{"formula": "ZnNiCa2", "sg": "R3m, No. 160", "xc": "r2SCAN+rVV10", "exfoliation energy [meV/Å²]": 50.5, "exfoliation energy [meV/atom]": 184, "layer states at Fermi level [per eV per atom]": 0.49, "layer work function [eV]": 3.05, "layer thickness between outermost nuclei [Å]": 3.65}
{"formula": "In4Se3S", "sg": "Pm, No. 6", "case": "sheet, 2 layers", "xc": "HSE06+D3", "cleavage energy [J/m²]": 0.19}
{"formula": "BaAgRhF6", "sg": "P312", "xc": "DFT (r2SCAN)", "electron mass (in the ab plane) [m_e]": 6.1, "electron mass (along c) [m_e]": 6.2}
{"formula": "CrKCs2Cl6", "sg": "Fm-3m, No. 225", "xc": "hybrid DFT (HSE06)", "calculated band gap [eV]": 4.15}
{"formula": "c-indium oxide", "case": "vanadium-for-In substitution, site 24d at 0.28 0 0.25", "xc": "hybrid DFT (HSE06)", "remark": "further charges may be stable", "zero phonon line (hole capture at charge +1) [eV]": 1.41, "relaxation energy (hole capture at charge +1) [eV]": 0.96, "mean phonon energy (hole capture at charge +1) [meV]": 67, "lower bound on the Huang Rhys factor (hole capture at charge +1)": 14.3, "classical barrier to nonradiative capture (hole capture at charge +1) [eV]": 0.05}
{"formula": "ScFeRu2C", "sg": "P4/mmm", "xc": "DFT (r2SCAN)", "remark": "metallic, and in good metals electrons carry most of the heat", "bulk over shear modulus": 2.08, "longitudinal sound speed [km/s]": 6.64, "transverse sound speed [km/s]": 3.60, "mean sound speed [km/s]": 4.01, "Debye temperature [K]": 509, "minimum lattice thermal conductivity [W/(m K)]": 1.4}
{"formula": "WVTi", "sg": "P3m1, No. 156", "xc": "MACE-MPA-0 (machine-learned potential)", "remark": "without LO-TO splitting", "highest zone-center phonon frequency [cm⁻¹]": 221}
{"formula": "Ca3N2", "sg": "R-3c", "case": "C on N's site", "xc": "r2SCAN with HSE06 band edges", "zero phonon line (hole capture at charge -1) [eV]": 1.48, "relaxation energy (hole capture at charge -1) [eV]": 0.46, "mean phonon energy (hole capture at charge -1) [meV]": 36, "lower bound on the Huang Rhys factor (hole capture at charge -1)": 12.9, "classical barrier to nonradiative capture (hole capture at charge -1) [eV]": 0.56, "emission peak if radiative (hole capture at charge -1) [eV]": 1.02}
{"formula": "AuIr4La2Sb3", "sg": "P-4m2, No. 115", "xc": "DFT (r2SCAN)", "volume [Å³ per atom]": 21.4}
{"formula": "Au2AgMg8", "sg": "C2/m, No. 12", "xc": "DFT (r2SCAN)", "absorption of a small sphere in water (400 to 700 nm) [μm²/μm³]": 10, "absorption of a small sphere in water (700 to 1350 nm) [μm²/μm³]": 2.1}
{"formula": "Zr3Ti2Zn", "sg": "P4/mmm", "case": "(110) surface, 6.4 Å film", "xc": "DFT (r2SCAN)", "remark": "doubtful", "density of states within about 0.2 eV of the Fermi level [states/eV per atom]": 1.392}
{"formula": "Hf2Ba3O5S2", "sg": "I4/mmm, No. 139", "xc": "DFT (r2SCAN)", "mean on site force constant (Ba) [N/m]": 104, "mean on site force constant (Hf) [N/m]": 289, "mean on site force constant (O) [N/m]": 144, "mean on site force constant (S) [N/m]": 114}
{"formula": "In5Bi3S12", "sg": "C2/m, No. 12", "xc": "r2SCAN with spin–orbit coupling", "undoped Seebeck coefficient with scattering by density of states (900 K) [μV/K]": -732}
{"formula": "InCuAu2", "sg": "Pmmn, No. 59", "xc": "DFT (r2SCAN)", "elastic constant (C44) [GPa]": 16.5, "elastic constant (C55) [GPa]": 20.4, "elastic constant (C66) [GPa]": 35.2}
{"formula": "U3Rb4Si4O17", "sg": "C2/m, No. 12", "xc": "r2SCAN+U", "volume [Å³ per atom]": 17.4}
{"formula": "Ga27As26N", "sg": "P1, No. 1", "xc": "hybrid DFT (HSE06)", "calculated band gap with spin-orbit coupling [eV]": 0.97}
{"formula": "P6/mmm ScB2(10-11) on F-43m SiGe(110)", "xc": "r2SCAN+rVV10", "shortest distance across [Å]": 2.02, "interface dipole [eV]": -1.05}
{"formula": "Y2ZnTe4", "sg": "Pnma", "xc": "r2SCAN+rVV10", "energy above hull [meV/atom]": 40, "cohesive energy [eV/atom]": 4.23, "density [g/cm³]": 5.36, "formation energy with spin-orbit coupling [eV/atom]": -1.307}
{"formula": "Sn2CaTe3", "sg": "Immm, No. 71", "case": "at 300 K", "xc": "r2SCAN+rVV10", "median speed (heat carriers along the worst direction) [km/s]": 1.3, "median lifetime (heat carriers along the worst direction) [ps]": 4.5}
{"formula": "monoclinic gallium(III) selenide", "xc": "r2SCAN with spin–orbit coupling", "undoped Seebeck coefficient (best conducting, 900 K) [μV/K]": -462, "undoped Seebeck coefficient (second, 900 K) [μV/K]": -832, "undoped Seebeck coefficient (third, 900 K) [μV/K]": -763}
{"formula": "AlGa2N3", "sg": "P3m1, No. 156", "xc": "hybrid DFT (HSE06)", "calculated least direct gap [eV]": 3.05, "measured": "AlGa2N3 (alloy, P63mc): band gap = 4.09 eV (film, photoluminescence peak)"}
{"formula": "Ti4CrLaBa4O15", "sg": "Cmmm, No. 65", "xc": "hybrid DFT (HSE06)", "electronic permittivity": 5.37, "refractive index": 2.32, "birefringence": 0.018, "reflectance below the gap": 0.158, "electronic polarisability [Å³ per formula unit]": 44.4}
{"formula": "InScSr2S5", "sg": "Cmc21, No. 36", "xc": "DFT (r2SCAN)", "mean longitudinal polar phonon [meV]": 33}
{"formula": "MgBr2 (magnesium bromide)", "sg": "I-42d, No. 122", "xc": "HSE06+BSE", "binding energy of the lowest direct exciton [eV]": 0.744, "energy of the lowest bright exciton [eV]": 4.793, "refractive index at 589 nm with excitons": 1.882}
{"formula": "MnTiZr", "sg": "Imma, No. 74", "xc": "DFT (r2SCAN)", "mean Bader basin volume (Zr) [Å³]": 18.3, "mean Bader basin volume (Ti) [Å³]": 15.3, "mean Bader basin volume (Mn) [Å³]": 21.1}
{"formula": "P63/mmc C(0001) on Fm-3m Cu(111)", "xc": "r2SCAN+rVV10", "work of separation [J/m²]": 0.455, "shortest distance across [Å]": 2.89, "contact potential [eV]": -0.402}
{"formula": "KAcSe4", "sg": "P4/nbm", "xc": "r2SCAN+rVV10", "volume [Å³ per atom]": 29.9}
{"formula": "C14H9ClN2O2", "sg": "P21, No. 4", "xc": "r2SCAN+rVV10", "volume [Å³ per atom]": 10.2}
{"formula": "Tc3Co", "sg": "R-3m", "xc": "DFT (r2SCAN)", "formation energy [eV per atom]": 0.03}
{"formula": "Mn3Nb", "sg": "R-3m, No. 166", "xc": "DFT (r2SCAN)", "states at the Fermi level per eV per atom of its element (Nb 4d)": 0.86, "states at the Fermi level per eV per atom of its element (Mn 3d)": 0.57}
{"formula": "RhScLa", "sg": "P4/nmm, No. 129", "xc": "DFT (r2SCAN)", "states at the Fermi level per eV per atom of its element (La 5d)": 1.52, "states at the Fermi level per eV per atom of its element (La 4f)": 0.071, "states at the Fermi level per eV per atom of its element (Sc 3d)": 0.94, "states at the Fermi level per eV per atom of its element (Rh 4d)": 0.36}
{"formula": "Ca4N2ClI", "sg": "R-3m, No. 166", "case": "+2.4% biaxial strain in the (11-20) plane, other dimensions held", "xc": "DD-RSH-CAM+SOC", "calculated band gap [eV]": 3.51}